Calculated properties

Compound & Symmetry & Case & Method & Calculated minimum direct energy gap [eV] & experiment \\
\hline
orthorhombic ZrO2 & Pnma & lattice parameters set to TiO2 values & DFT (PBEsol) & 4.689 & unstrained ZrO2 (monoclinic, P21/c): smallest direct gap = 5.3 eV (electron energy loss spectroscopy) \\